{"compound": "Sn2GeSi", "space_group": "Pmm2", "system": "-0.75% biaxial strain in the (001) plane", "method": "GFN1-xTB (tight binding)", "average volume per atom [Å^3/atom]": 27.5}
{"compound": "La2 Pt4 Sc1 Si3", "space_group": "P-4m2, No. 115", "method": "r2SCAN", "average volume per atom [Å^3/atom]": 19.2}
{"compound": "Br2 Cl1 Y1", "space_group": "C2/m, No. 12", "method": "HSE06+D3", "average volume per atom [Å^3/atom]": 35.3}
{"compound": "Ag5 Ca4 Y1", "space_group": "P4/mmm, No. 123", "method": "r2SCAN", "average volume per atom [Å^3/atom]": 24.8}
{"compound": "Cu2 Sn1 Te3", "space_group": "Imm2, No. 44", "system": "at 6 GPa", "method": "PBEsol", "average volume per atom [Å^3/atom]": 25.6}
{"compound": "Rb2CeAcTe4", "space_group": "P2/m", "method": "r2SCAN+rVV10", "average volume per atom [Å^3/atom]": 41.4}
{"compound": "As1 H4 P3 Ra4", "space_group": "R3m, No. 160", "method": "PET-MAD-S 1.6 (machine-learned potential)", "average volume per atom [Å^3/atom]": 26.6}
{"compound": "Al2 Ga3 N4 P1", "space_group": "R3m, No. 160", "system": "at 6 GPa", "method": "r2SCAN", "average volume per atom [Å^3/atom]": 12.1}
{"compound": "Ba4GdMn3O12", "space_group": "R-3m", "method": "r2SCAN+U", "average volume per atom [Å^3/atom]": 14.0}
{"compound": "O6 Pb2 Sb1 Y1", "space_group": "C2/m, No. 12", "method": "vdW-DF2", "average volume per atom [Å^3/atom]": 15.5, "expt.": "O6 Pb2 Sb1 Y1 (C2/c): volume = 14.33 Å³/atom (300 K, diffraction)"}
{"compound": "LiPdSb", "space_group": "P63/mmc", "method": "r2SCAN", "average volume per atom [Å^3/atom]": 17.8}
{"compound": "Ag1 Se2 Y1", "space_group": "R-3m, No. 166", "method": "LAK", "average volume per atom [Å^3/atom]": 25.7}
{"compound": "Ge3 Sc4", "space_group": "I-43d, No. 220", "method": "r2SCAN", "average volume per atom [Å^3/atom]": 20.1}
{"compound": "Ba1 F6 Rb1 Zn1", "space_group": "Imma, No. 74", "method": "r2SCAN", "average volume per atom [Å^3/atom]": 18.1}
{"compound": "orthorhombic GdTiO3", "method": "HSE06", "average volume per atom [Å^3/atom]": 11.8}
{"compound": "Fe4 Ge4 Hf3", "space_group": "Immm, No. 71", "method": "r2SCAN", "average volume per atom [Å^3/atom]": 15.4}
{"compound": "Ca3ScAu4", "space_group": "P4/mmm", "method": "r2SCAN", "average volume per atom [Å^3/atom]": 22.3}
{"compound": "B1 Mo4", "space_group": "Pmmn, No. 59", "method": "r2SCAN", "average volume per atom [Å^3/atom]": 13.5}
{"compound": "Al1 Ga2 In2 Sb5", "space_group": "I-4m2, No. 119", "method": "PET-OMat-S (machine-learned potential)", "average volume per atom [Å^3/atom]": 32.6}
{"compound": "Sc6SnGe2Te3", "space_group": "C2/m", "method": "r2SCAN", "average volume per atom [Å^3/atom]": 24.2}
{"compound": "Ni1 P2 Ru1 Sc1", "space_group": "I-4m2, No. 119", "method": "r2SCAN", "average volume per atom [Å^3/atom]": 13.7}
{"compound": "Ag1 Bi2 Sb1 Te4", "space_group": "I4/mmm, No. 139", "method": "MACE-MPA-0 (machine-learned potential)", "average volume per atom [Å^3/atom]": 32.1}
{"compound": "CO2-III", "space_group": "Cmce", "system": "at 2 GPa", "method": "r2SCAN+D3(BJ)", "average volume per atom [Å^3/atom]": 12.2, "expt.": "CO2 (Pa-3) at ambient pressure: volume = 14.82 Å³/atom (150 K, diffraction)"}
{"compound": "Cs6CaS4", "space_group": "P63mc", "method": "r2SCAN+rVV10", "average volume per atom [Å^3/atom]": 39.1}